* ClMg$_2$N in R$\bar{3}$m: DFT (PBEsol) wavenumber of the lowest-lying optical phonon at the Brillouin zone centre (negative if imaginary) 92.54 cm-1, lattice thermal conductivity (κ$_{xx}$ + κ$_{yy}$ + κ$_{zz}$)/3 at 300 K 10.04 W/(m K), in-plane (⊥ c) lattice thermal conductivity at 300 K 12.49 W/(m K), lattice thermal conductivity κ$_L$ along c at 300 K 5.142 W/(m K), average lattice thermal conductivity of the isotopically pure crystal at 300 K 10.49 W/(m K)
* HfO2 in Pca21, Ti on Hf's site next to interstitial O: PBE0 (remark: Ti_Hf–O_i(-6) may not be converged) E(4−/6−) - E$_{VBM}$ 6.27 eV
* Hg$_5$I$_2$ in C2/m: r²SCAN+rVV10 convex hull distance ΔE$_{hull}$ 17 meV atom⁻¹, atomization energy per atom 1.10 eV atom⁻¹, density ρ 9.55 g/cm3, formation enthalpy with spin-orbit coupling -0.126 eV atom⁻¹
* TaPd6Te in P4/mmm: r2SCAN meta-GGA electronic density of states at the Fermi level N(E$_F$) 0.46 per eV per atom
* LuP3O9 in Cc, at 300 K: r2SCAN meta-GGA cubic anharmonic force as a percentage of the harmonic force at classical thermal displacements 13
* (1 1 0) CuRh$_5$ surface in C2/m, thickness t = 6.8 Å: BEEF-vdW WF 4.83 eV
* MgHf2O5 in Cmcm, F on O's site, site 8f at 0 0.05 0.11: r²SCAN with HSE06 band edges PL FWHM (300 K, hole capture, initial charge 0) 0.73 eV
* Te-for-Si substitution at the rough interface of SiO$_2$ with (001)-oriented Si, 1.69×10¹⁴/cm²: HSE06 hybrid DFT (remark: a lone dopant may differ; an idealized interface; this method failed its lab check) E(impurity at interface) − E(impurity in bulk Si) -1.30 eV, dopant-induced potential step at the SiO$_2$/Si interface (positive when SiO$_2$ bands rise relative to Si) 0.12 eV
* Kr in P6$_3$/mmc, P = 8 GPa: GLLB-SC calculated electronic band gap 11.88 eV [experiment: Kr (Fm-3m) at ambient pressure: band gap 11.59 eV]
* AlB2-type CrB2 in P6/mmm: HSEsol elastic stiffness constant C$_{33}$ 418 GPa, elastic stiffness constant C$_{44}$ 185 GPa, elastic stiffness constant C$_{66}$ 279 GPa [experiment: C33 343.3 GPa (single crystal, 300 K, rectangular parallelepiped resonance), C44 143.1 GPa (single crystal, 300 K, rectangular parallelepiped resonance), C66 233.2 GPa (single crystal, 300 K, rectangular parallelepiped resonance)]
* Cd3Zn2SeTe4 in R3m: r2SCAN meta-GGA wavenumber of the lowest-lying optical phonon at the Brillouin zone centre (negative if imaginary) 23.20 cm-1, lattice thermal conductivity (κ$_{xx}$ + κ$_{yy}$ + κ$_{zz}$)/3 at 300 K 4.930 W/(m K), in-plane (⊥ c) lattice thermal conductivity at 300 K 5.153 W/(m K), average lattice thermal conductivity of the isotopically pure crystal at 300 K 5.033 W/(m K)
* amorphous Ge$_{10}$Sb$_{11}$Te$_{12}$Se$_{67}$ (at.%): r²SCAN+rVV10 (remark: a learned potential made the glass) density ρ 4.73 g/cm3
* CdI$_2$O$_2$Pb$_2$ in C2/m: r²SCAN+rVV10 calculated smallest direct gap 2.73 eV, calculated band gap including spin-orbit coupling 2.29 eV
* Al$_{23}$La$_4$Ni$_6$ in C2/m: r2SCAN meta-GGA number of 5d electrons per lanthanum atom in filled states 2.7, occupied La 5d band center relative to the Fermi level -2.46 eV, number of 4f electrons per lanthanum atom in filled states 0.2, occupied La 4f band center relative to the Fermi level -1.66 eV, number of 3d electrons per nickel atom in filled states 8.9, occupied Ni 3d band center relative to the Fermi level -2.62 eV
* O$_4$PY in P$\bar{6}$2m: r2SCAN meta-GGA magnetization M 0.00 μB/atom
* Ga$_4$IrRu$_2$ in I4/mmm: r2SCAN meta-GGA shear modulus G 98.3 GPa, Young's modulus 252 GPa, Poisson's ratio 0.28, density ρ 10.7 g/cm3, modulus of hydrostatic compression 195 GPa, universal anisotropy index (5G_V/G$_R$ + K$_V$/K$_R$ − 6) 0.02
* amorphous (TiO$_2$)$_{0.758}$(Nb$_2$O$_5$)$_{0.242}$: r²SCAN+rVV10 (remark: a learned potential made the glass; this method failed its lab check; its conductivities tend to be low) k$_{AF}$ (T = 300 K) 0.992 W/(m K), thermal diffusivity D at T = 300 K 0.408 mm²/s
* B$_2$EuO$_6$Ra$_2$ in C2/m: r2SCAN meta-GGA number of 5d electrons per europium atom in filled states 0.9, occupied Eu 5d band center relative to the Fermi level -6.76 eV, number of 4f electrons per europium atom in filled states 6.9, occupied Eu 4f band center relative to the Fermi level -0.14 eV, number of 2p electrons per boron atom in filled states 1.0, occupied B 2p band center relative to the Fermi level -7.92 eV
* CuPdPt$_4$ in P4/mmm: r2SCAN meta-GGA interband part of Im ε(ω) at a photon energy of 3 eV 11, interband part of Im ε(ω) at a photon energy of 5 eV 4.7
* Ba$_3$Ge$_2$In$_4$ in C2/m: r2SCAN meta-GGA interband part of Im ε(ω) at a photon energy of 0.5 eV 19, interband part of Im ε(ω) at a photon energy of 0.75 eV 14, interband part of Im ε(ω) at a photon energy of 1 eV 14, interband part of Im ε(ω) at a photon energy of 1.25 eV 15, interband part of Im ε(ω) at a photon energy of 1.5 eV 16, interband part of Im ε(ω) at a photon energy of 2 eV 17
* Li$_5$Mg in P$\bar{6}$2m, lattice fixed to that of MgSn$_5$: r2SCAN meta-GGA (remark: without LO-TO splitting) ω$_{max}$(Γ) 237 cm-1
* Sr4N2FBr in R-3m: PET-MAD-S 1.6 (machine-learned potential) bulk elastic modulus 50 GPa
* (1 1 0) AgInMg$_2$S$_4$ surface in I$\bar{4}$2m, AgInS$_2$-terminated, with Mg$_2$S$_2$ beneath, from the bulk band edges: HSE06 hybrid DFT surface electron affinity χ 4.05 eV
* chalcopyrite As$_2$MgSn, Sn-on-Mg antisite defect (SnMg), defect formation energy minimized over growth conditions: r²SCAN+rVV10 with HSE06 band edges energy of defect formation with the Fermi level at the gap centre 0.40 eV